Simulation summary

Compound  Space group  System  Theory  Theoretical band gap [eV]  measured
CI3F3Si  C2/m  -  Hartree-Fock  10.29  -
lithium zinc bromide (Li2ZnBr4)  Pnma  -  hybrid DFT (HSE06)  5.15  -
Sr2YCoO6  I4/mmm  -  hybrid DFT (HSE06)  1.84  -
GdCrOS2  C2/m  -  hybrid DFT (HSE06)  1.42  -
ordered WSSe0.5Te0.5  P3m1  -1% biaxial strain in the (0001) plane  PBE0@PBE  1.82  -
MnCr2VO8  Cmmm  -  hybrid DFT (HSE06)  0.00  -
Sc6Ni5Ge  Immm  -  DFT (r2SCAN)  0.00  -
quaternary Heusler MnRhCoSn  -  (110) face, 6.4 Å film  DFT-PBEsol  0.00  -
KLaZr2O6  P4/mmm  -  DD-r²SCANH  5.33  -
C5H12ClNO2  P21  -  hybrid DFT (HSE06)  6.65  -
gallium(III) arsenide (GaAs)  -  -  hybrid DFT (HSE06)  1.36  band gap = 1.42 eV (zincblende, 300 K, spectroscopic ellipsometry)
ordered SrTe0.25Se0.75  P4/mmm  -  GW (G0W0@HSE06)  3.61  -
Zr3SnP  Cmcm  -  DFT (r2SCAN)  0.00  -
LaLuS3  Pnma  -  HSE12s  3.39  -
HfGe2N4  P-3m1  -  hybrid DFT (HSE06)  2.43  -
Sr2PtZn  P21/m  (010) face, 8.8 Å film  hybrid DFT (HSE06)  0.00  -
RbLiCaBr4  P21/m  -  r²SCAN+rVV10  4.80  -
Ag2BeSiSe4  I-4  -  DD-r²SCANH with spin-orbit coupling  2.74  -
FrHg3F7  C2/m  -  DFT (r2SCAN)  1.70  -
CdBiS2I  C2/m  on the lattice of MgBiS2I  mTASK  2.74  -
MgAu2HF11  P21/c  -  hybrid DFT (HSE06)  4.07  -
Fe2AlB2  Cmmm  +3.6% shear strain between [100] and [001]  DFT (r2SCAN)  0.00  unstrained Fe2AlB2 (Cmmm): band gap = 0 eV (metallic, no gap)
CoTa2O6  P321  -  hybrid DFT (HSE06)  3.89  CoTa2O6 (trirutile, P42/mnm): band gap = 3.22 eV (powder, UV-Vis diffuse reflectance)
Na2YNpTe4  P2/m  -  hybrid DFT (HSE06)  1.66  -
In2GaAl2Sb5  R3m  -  hybrid DFT (HSE06)  0.62  -
Y3ScSn2C  Immm  -  hybrid DFT (HSE06)  0.00  -
K3Cu2GeP3  Cmcm  -  hybrid DFT (HSE06)  0.33  -
SrCa2Cu  Cmcm  -  DFT (r2SCAN)  0.00  -
magnesium selenide (MgSe)  P63/m  -  hybrid DFT (HSE06)  3.89  MgSe (zincblende, F-43m): band gap = 4.0 eV
Sc5TiIn2  Amm2  -  DFT (r2SCAN)  0.00  -
ZrTi2N3  R32  -  hybrid DFT (HSE06)  0.00  -
C9H15N9OZn  Cc  -  hybrid DFT (HSE06)  5.97  -